Sc2RuPd (Fm-3m); HSE06 hybrid DFT; calculated energy gap: 0.0 eV
As2O5 (P2_12_12_1, orthorhombic); r2SCAN meta-GGA; calculated energy gap: 2.5 eV
La4Se3S3 (Pmc2_1, orthorhombic); HSE06 hybrid DFT; calculated energy gap: 1.5 eV
KNaFeCl4 (P2_1, monoclinic); HSE06 hybrid DFT; calculated energy gap: 3.8 eV
ScTaAl4 (F-43m, cubic); HSE06 hybrid DFT; calculated energy gap: 0.0 eV
Ba3AlN3 (P2_1/c, monoclinic); HSE06 hybrid DFT; calculated energy gap: 2.1 eV
MgTe (F-43m, cubic); HSE06 hybrid DFT; calculated energy gap: 3.3 eV; vs lab value: band gap = 3.5 eV (quoted in the Experimental column of Table 1)
K2NaUBr6 (Fm-3m, cubic); HSE06 hybrid DFT; calculated energy gap: 2.2 eV
AgBiPdSe3 (P2_12_12_1, orthorhombic); r²SCAN+rVV10; calculated energy gap: 0.7 eV
antifluorite Mg2Sn (Fm-3m); HSEsol; calculated energy gap: 0.2 eV; vs lab value: band gap = 0.34 eV
GeSb4Se4 (P-3m1); HSE06 hybrid DFT; calculated energy gap: 0.0 eV
MnW3(PO4)6 (R3, rhombohedral); HSE06 hybrid DFT; calculated energy gap: 1.2 eV